Simulation summary

* tetragonal AlGaAs2(100) [zincblende (110)]/tetragonal Ga2Te5(121) stack: r²SCAN+rVV10 separation work 0.578 J/m2, shortest nearest-neighbour distance across the interface 2.38 Å, interfacial dipole -0.349 eV
* C11b TaNi2(001)/cubic SrS(100) stack: r²SCAN+rVV10 (remark: this method failed a lab check: work of separation) separation work 1.05 J/m2
* Heusler Co2GaMn: HSE12 (remark: doubtful) lowest zone-center optical phonon frequency (negative if imaginary) 174.7 cm-1
* BIr2LaZn2 (space group P4/mmm): r2SCAN ħω_p (intraband, unscreened) 2.78 eV, minimum unscreened plasma energy over polarizations 2.66 eV, energy of the lowest plasmon mode 14.26 eV, solar-weighted absorptance of an optically thick sample 51 %, visible transmittance T_vis at a film thickness of 10 nm 31 %, spectral width of the hyperbolic regime 0.00 eV
* monoclinic HfO2 (space group P21/c), Sc dopant on a Hf site adjacent to a Sn dopant on a Hf site: HSE06 (remark: shallow levels aren't counted) highest stable charge state q_max 2 e, lowest stable q -3 e
* Hg3MgS4 (space group P-43m), F dopant on a S site, in the growth that favours it most: r²SCAN+rVV10 with HSE06 band edges formation energy with the Fermi level at midgap 1.05 eV
* CoGe2 (space group Fm-3m), on the lattice of CoSi2: optB88-vdW DOS near E_F (about ±0.2 eV) 0.393 states/eV per atom, Fermi-surface average of v_F 6.820 10⁵ m/s, maximum site-projected spin moment 0.000 μB
* Al2GaIn3Sb6 (space group P31m), +1.5% biaxial strain in the (0001) plane: SevenNet-0 (machine-learned potential) (remark: without LO-TO splitting) highest Γ-point phonon frequency 266 cm-1
* RhAg2CuAl4 (space group P3m1): PBEsol enthalpy of formation -0.32 eV atom⁻¹
* KHAs2O6 (space group P21/c): r2SCAN electron Fröhlich parameter α_e 2.50, polaron binding energy for electrons 159 meV, electron-polaron mass m_pol 0.90 mₑ, averaged LO-phonon energy E_LO 61 meV
* Ba2Bi2O2Se3 (space group C2/m): r²SCAN+rVV10 ∂E_g/∂p -31.7 meV/GPa, computed slope of E_g versus the natural logarithm of volume 1.34 eV, computed change in the smallest direct energy gap per unit volumetric strain 0.29 eV, bulk modulus (K) 42.3 GPa
* LaMgYZn (space group F-43m): r2SCAN absorptive part of the interband relative permittivity at 3 eV 13, absorptive part of the interband relative permittivity at 5 eV 2.5
* Cl2LaO2U (space group P4mm): r²SCAN+U one-dimensional r.m.s. amplitude of vibration of lanthanum atoms at 0 K 0.033 Å, one-dimensional r.m.s. amplitude of vibration of uranium atoms at 0 K 0.030 Å, one-dimensional r.m.s. amplitude of vibration of oxygen atoms at 0 K 0.058 Å, one-dimensional r.m.s. amplitude of vibration of chlorine atoms at 0 K 0.057 Å
* O4SSr (space group P6422): r2SCAN one-dimensional r.m.s. amplitude of vibration of strontium atoms at 0 K 0.042 Å, one-dimensional r.m.s. amplitude of vibration of sulfur atoms at 0 K 0.045 Å, one-dimensional r.m.s. amplitude of vibration of oxygen atoms at 0 K 0.065 Å
* WS2 (space group P-6m2): GFN1-xTB (tight binding) (remark: doubtful: it relaxed to a cell whose proportions differ from the given one's by over 8%) computed band-gap energy 1.89 eV; vs experiment: WS2 (P-6m2): optical gap 2.01 eV (film, 1 layer, A exciton absorption peak)
* AgAlHg2S4 (space group I-42m), hole self-trapping: r2SCAN (remark: no self-trapped carrier was found) E_trap 0.00 eV
* Cs2MnSe4Sn (space group Fddd): r²SCAN+rVV10 V_zz(Cs) 4.58 ×10²¹ V/m², Cs-site field-gradient asymmetry parameter 0.72, magnitude of C_Q(Cs) 0.380 MHz, max. NQR freq. (Cs) 0.077 MHz, V_zz(Mn) -0.62 ×10²¹ V/m², Mn-site field-gradient asymmetry parameter 0.65
* MoScV4 (space group F-43m): OFR2 atomic volume 14.9 Å^3/atom
* EuFeH6K (space group F-43m): r²SCAN shifted to the HSE06 gap α at 589 nm (direct transitions only) 0.00 per μm, ideal solar cell efficiency η (thickness L = 0.5 μm, direct absorption) 11.2 %
* C10H8CdCl2N2 (space group C2/c): r²SCAN+rVV10 energy above the convex hull 192 meV/atom, cohesive energy E_c 4.94 eV atom⁻¹, ρ 2.16 g/cc
* O-W glass (25 at.% W, balance O), N dopant on an O site, mean over sites, Fermi level at the valence band's top, against N2 molecules and O2 molecules: r2SCAN (remark: the same calculation in HSE06 failed its lab check; a learned potential made the glass) formation energy of the defect with charge +1 2.79 eV, formation energy of the defect with charge 0 4.81 eV, formation energy of the defect with charge -1 5.96 eV
* ZrGe1−xSix (x = 0.25) (space group Pnma), substitutionally disordered alloy: r2SCAN enthalpy of formation -0.90 eV atom⁻¹
* Sr2(PO4)I (space group P21/c): an estimate of Ce³⁺'s light (r²SCAN+U ΔSCF and a learned potential's force constants, scaled to measurement) est. Ce(III) 5d-to-4f transition energy in emission 3.65 eV
* Sc4Ni3 (space group C2/m): r2SCAN atomic volume 18.3 Å^3/atom